{"formula": "tetragonal Ni₄PtGaAs", "sg": "P4/mmm", "xc": "GGA-PBEsol", "logarithmically averaged phonon energy ħω_log [meV]": 12.9, "λ × mean-squared phonon energy [meV²]": 27}
{"formula": "3C-silicon carbide", "case": "(110) in-plane biaxial strain of +1%", "experiment": "unstrained SiC (F-43m): volume = 10.35 Å³/atom (diffraction)", "xc": "GFN1-xTB (tight binding)", "volume [A^3/atom]": 11}
{"formula": "trigonal FeRuSi", "sg": "P3m1", "xc": "r2SCAN+rVV10", "calculated bandgap energy [eV]": 0.0}
{"formula": "tetragonal lanthanum oxytelluride (La₂O₂Te)", "sg": "I4/mmm", "case": "+4.5% biaxial strain parallel to (001), zero out-of-plane strain", "xc": "GGA-PBE", "remark": "doubtful", "CBM effective mass [m_0]": 1.46}
{"formula": "TaTe2", "sg": "C2/m", "xc": "r2SCAN+rVV10", "E_exf [meV/Å^2]": 32.3}
{"formula": "K2NiF4-type potassium tetrafluoromanganate(II)", "experiment": "ordered moment = 4.54 μB (K2NiF4 type, single crystal, for Mn, 4.2 K, neutron scattering)", "xc": "r²SCAN", "highest magnetic moment on any atom [μ_B]": 4.18, "saturation magnetisation μ_0M_s [T]": 0.00, "energy advantage of parallel spin alignment over the best alternative arrangement [meV per magnetic atom]": -39}
{"formula": "brucite-type ZnH₂O₂", "experiment": "ZnH2O2 (P212121): volume = 10.65 Å³/atom (5 K, diffraction)", "xc": "PBE+D3(BJ)", "volume [A^3/atom]": 8}
{"formula": "pyrite-type nickel disulfide", "experiment": "bulk modulus = 109 GPa (vaesite, linear P-V fit to 4 GPa, static compression)", "xc": "GGA-PBE", "K_0 [GPa]": 105}
{"formula": "orthorhombic Sc₃Ni₄Ge₄", "sg": "Immm", "xc": "r²SCAN", "density ρ [g/cm^3]": 6.68, "formation energy ΔE_cp relative to the most competing phases [meV/atom]": -22, "E_coh per atom [eV atom⁻¹]": 4.97, "DOS at the Fermi level [per eV per atom]": 0.46}
{"formula": "VWO5", "sg": "Pmn21", "xc": "MACE-MPA-0 (machine-learned potential)", "Hill shear modulus [GPa]": 54.27, "E_VRH [GPa]": 143.2, "Poisson's ratio (Voigt–Reuss–Hill average)": 0.320, "polycrystalline longitudinal sound velocity [km/s]": 6.088, "polycrystalline transverse sound velocity [km/s]": 3.135, "Θ_D (elastic) [K]": 438.7}
{"formula": "monoclinic ordered TlI₁.₅Br₀.₅", "sg": "P2₁/m", "xc": "r2SCAN+rVV10", "total magnetic moment per atom [Bohr magnetons per atom]": 0.0}
{"formula": "cubic niobium (Nb)", "sg": "Im3̄m", "case": "under an applied pressure of 1.5 GPa", "experiment": "Nb (Im-3m) at ambient pressure: band gap = 0 eV (a metal, no gap)", "xc": "GGA-PBE", "calculated bandgap energy [eV]": 0.0}
{"formula": "hexagonal PaBeGa", "sg": "P6₃/mmc", "xc": "r²SCAN", "E_form [eV atom⁻¹]": -0.2}
{"formula": "Mo2ZrTiN4", "sg": "P4mm", "xc": "WC", "remark": "doubtful: it includes the strain energy of another functional's geometry", "E_form [eV atom⁻¹]": -1.3}
{"formula": "CsYHgSe3", "sg": "Cmcm", "xc": "TASK", "harmonic average of the effective mass of holes over crystal directions [m_0]": 0.608}
{"formula": "orthorhombic Cs₃IO₅", "sg": "Cmcm", "xc": "HSE", "E_form [eV atom⁻¹]": -1.1}
{"formula": "orthorhombic YCrSe₃", "sg": "Pnma", "xc": "r²SCAN", "density ρ [g/cm^3]": 5.69, "E_coh per atom [eV atom⁻¹]": 4.51}
{"formula": "tetragonal TiNbC₂", "sg": "P4/mmm", "case": "1:1 superlattice", "xc": "WC", "DOS within ~0.4 eV of E_F [states/eV per atom]": 0.313}
{"formula": "tetragonal RaPa₂O₆", "sg": "P4/mmm", "xc": "r²SCAN", "density ρ [g/cm^3]": 7.83, "formation energy ΔE_cp relative to the most competing phases [meV/atom]": -7, "E_coh per atom [eV atom⁻¹]": 7.14}
{"formula": "AlB2-type scandium diboride", "sg": "P6/mmm", "xc": "GGA-PBEsol", "remark": "without LO-TO splitting", "maximum zone-center phonon frequency (no LO-TO splitting) [cm^-1]": 768}
{"formula": "hexagonal GdInPb", "sg": "P6₃/mmc", "xc": "GGA-PBE", "volume [A^3/atom]": 29}
{"formula": "trigonal Ag₃PF₆", "sg": "P3̄1m", "xc": "r2SCAN+rVV10", "density ρ [g/cm^3]": 5.71, "E_coh per atom [eV atom⁻¹]": 3.66, "DOS at the Fermi level [per eV per atom]": 0.065}
{"formula": "tetragonal lithium peroxide (Li₂O₂)", "sg": "P4₂/mnm", "xc": "r²SCAN", "total magnetic moment per atom [Bohr magnetons per atom]": 0.0}
{"formula": "trigonal Ra₂GaSi₃H", "sg": "P3m1", "xc": "r²SCAN", "density ρ [g/cm^3]": 5.89, "E_coh per atom [eV atom⁻¹]": 3.50, "DOS at the Fermi level [per eV per atom]": 0.183}